tetragonal Sr2ScPd4Ge3 (P-4m2, #115) was studied in r²SCAN, where its unscreened plasma energy of free electrons equals 3.54 eV, its least unscreened plasma energy over polarisations equals 2.30 eV, its lowest plasmon equals 13.27 eV, its plasmonic quality −ε1/ε2 at 633 nm equals 0.50, its sunlight absorbed by an opaque piece equals 43 % and its daylight through a 10 nm film equals 41 %.
rhombohedral nickel orthotellurate (R3, #146) was studied in HSE06, where its theoretical band gap equals 3.37 eV. Experimentally, Ni3TeO6 (R3) has a band gap of 2.6 eV (single crystal, optical transmittance).
Within r²SCAN, the (10-10) surface of trigonal BaRuV2O8 (P-3m1, #164) (14.3 Å film) is found to have a density of states within about 0.2 eV of the Fermi level of 0.268 states/eV per atom, a spin polarisation near the Fermi level of 26.12 % and a largest spin moment on one atom of 1.403 μB.
Within r²SCAN, tetragonal Sc3TaRh4 (P4/mmm, #123) is found to have a mean Bader basin volume (Sc) of 10.2 Å³, a mean Bader basin volume (Ta) of 13.8 Å³ and a mean Bader basin volume (Rh) of 21.8 Å³.
Within r²SCAN+U, triclinic Li2CaNpBr8 (P-1, #2) is found to have an energy above hull of 35 meV/atom and a density of 3.98 g/cm³.
Within r²SCAN, orthorhombic Mg2Pt4Al3 (Cmce, #64) is found to have a width of hyperbolic range of 0.00 eV and a mean interband ε2 from 800 to 2500 nm of 55.
a-HfO2–Lu2O3–Ta2O5–La2O3 (80.2 mol% HfO2, 10.8 mol% Lu2O3, 5.4 mol% Ta2O5, 3.6 mol% La2O3) was studied in r²SCAN+rVV10 (remark: a learned potential made the glass), where its density equals 9.151 g/cm³, its Young's modulus equals 135.074 GPa, its mean coordination of the cations equals 6.383, its mean bond length equals 2.146 Å and its formation energy equals -3.686 eV/atom.
monoclinic C5H5Cl3Ti (P21/m, #11) (at 1.5 GPa) was studied in LDA, where its theoretical band gap equals 2.48 eV.
Within r²SCAN, monoclinic Hf2RhGe2 (C2/m, #12) is found to have an electrons per atom (filled shells, Hf 5d) of 3.1, a band centre from the Fermi level (filled shells, Hf 5d) of -2.57 eV, an electrons per atom (filled shells, Rh 4d) of 8.4, a band centre from the Fermi level (filled shells, Rh 4d) of -3.20 eV, an electrons per atom (filled shells, Ge 4s) of 1.3 and a band centre from the Fermi level (filled shells, Ge 4s) of -9.75 eV.
beta-sodium titanium pyrophosphate was studied in r²SCAN+U, where its bulk modulus equals 72 GPa.
Within PET-MAD-S 1.6 (machine-learned potential), hexagonal Y3RuGa3Ge2 (P-62m, #189) is found to have an elastic constant C44 of 72.79 GPa, a Poisson's ratio (Hill average) of 0.227, a longitudinal speed of sound in a polycrystal of 4.792 km/s, a transverse speed of sound in a polycrystal of 2.848 km/s and an elastic Debye temperature of 347.8 K.
trigonal TlBaCrCl6 (P-31c, #163) was studied in r²SCAN+U+rVV10, where its energy above hull equals 97 meV/atom, its density equals 3.77 g/cm³ and its formation energy with spin-orbit coupling equals -1.780 eV/atom.
hexagonal CsEuO2 (P63/mmc, #194) was studied in r²SCAN, where its net moment equals 1.50 μB per atom.
La10Si8O3 (10-10) (P6/mmm) on hafnium nitride (100) (Fm-3m) was studied in r²SCAN+rVV10, where its work of separation equals 1.74 J/m², its shortest distance across equals 2.20 Å and its contact potential equals 0.874 eV.
Within r²SCAN and HSE06, MgP3O9 (Cc) is found to have an electronic permittivity of 4.21, an ionic permittivity of 6.21, a refractive index of 2.05, a birefringence of 1.190, a reflectance below the gap of 0.119 and an electronic polarisability of 20.4 Å³ per formula unit.
Within r²SCAN+rVV10, the (211) surface of cubic La3GdO (Pm-3m, #221) is found to have a surface energy of 1.09 J/m².
Within r²SCAN+rVV10, cobalt distannide (110) (I4/mcm) on phosphorus (010) (Cmce) (remark: this method failed a lab check: work of separation) is found to have a work of separation of 0.62 J/m².
BaLa2ZnO5 (I4/mcm) was studied in r²SCAN, where its rms displacement at 298 K (Ba, c) equals 0.086 Å, its rms displacement at 298 K (Ba, perpendicular to c) equals 0.093 Å, its rms displacement at 298 K (La, c) equals 0.075 Å, its rms displacement at 298 K (La, perpendicular to c) equals 0.068 Å, its rms displacement at 298 K (Zn, c) equals 0.061 Å and its rms displacement at 298 K (Zn, perpendicular to c) equals 0.080 Å.
The O vacancy (VO) in monoclinic Ba2Sn3O8 (C2/m, #12) (site 8j at 0.09 0.22 0.89) was studied in r²SCAN with HSE06 band edges (remark: further charges may be stable), where its transition level above valence band (+2/0) equals 2.35 eV and its transition level below conduction band (+2/0) equals 1.52 eV.
Within SCAN, tetragonal AgNaIn2S4 (I-42m, #121) is found to have a mean electron mass of 0.20 electron masses.
Within r²SCAN+U, orthorhombic NaCu2O2 (Pnma, #62) is found to have a volume of 11.8 Å³ per atom.
orthorhombic LaMg (Imma, #74) was studied in SCAN+rVV10, where its density of states within about 0.2 eV of the Fermi level equals 0.838 states/eV per atom and its mean Fermi velocity equals 3.680 10⁵ m/s.
Within r²SCAN, tetragonal ScMg4Pt15 (P4/mmm, #123) is found to have a plasma frequency of 5.19 eV, a rms Fermi velocity of 4.22 ×10⁵ m/s, a resistivity times mean free path of 8.81 ×10⁻¹⁶ Ω m², a lowest plasma frequency of 4.25 eV, a highest plasma frequency of 5.59 eV and a resistivity times mean free path along best axis of 7.54 ×10⁻¹⁶ Ω m².
Within r²SCAN+rVV10, the (101) surface of monoclinic C6H3Li2N3O7 (P21, #4) (terminated by O over Li and OH, from the bulk band edges) is found to have a surface ionization energy of 6.92 eV.
cubic Cs2InCrCl6 (Fm-3m, #225) was studied in HSE06 (remark: not the ground state), where its volume equals 31.4 Å³ per atom.
hexagonal Sc4AlGeN2 (P-6m2, #187) was studied in r²SCAN, where its states at the Fermi level per eV per atom of its element (Sc 3d) equals 0.66, its states at the Fermi level per eV per atom of its element (Al 3p) equals 0.32, its states at the Fermi level per eV per atom of its element (Ge 4s) equals 0.012, its states at the Fermi level per eV per atom of its element (Ge 4p) equals 0.18 and its states at the Fermi level per eV per atom of its element (N 2p) equals 0.022.
trigonal SrTiIrO6 (P312, #149) was studied in r²SCAN and HSE06, where its electronic permittivity equals 5.26, its ionic permittivity equals 21.1, its refractive index equals 2.29, its birefringence equals 0.626, its reflectance below the gap equals 0.154 and its electronic polarisability equals 17.3 Å³ per formula unit.
Na3In3SnS8 (R-3m) was studied in r²SCAN, where its energy of formation equals -0.99 eV per atom.
Within r²SCAN, Nb4Mo3Pt (Pmmm) (+3% biaxial strain in the (001) plane) (remark: without LO-TO splitting) is found to have a top optical phonon of 247 cm⁻¹.
Within r²SCAN, cubic PdPtAuIn (F-43m, #216) is found to have a colour CIELAB (L*) of 79, a colour CIELAB (a*) of 2, a colour CIELAB (b*) of 8 and a colour CIELAB (C*) of 8.
Within r²SCAN, Ti4NiPd (P4/mmm) is found to have a permittivity at 633 nm (ε1) of -4.7 and a permittivity at 633 nm (ε2) of 25.
hexagonal BABF (P63/m, #176) was studied in r²SCAN, where its electron mass (in the ab plane) equals 0.47 m_e and its electron mass (along c) equals 0.47 m_e.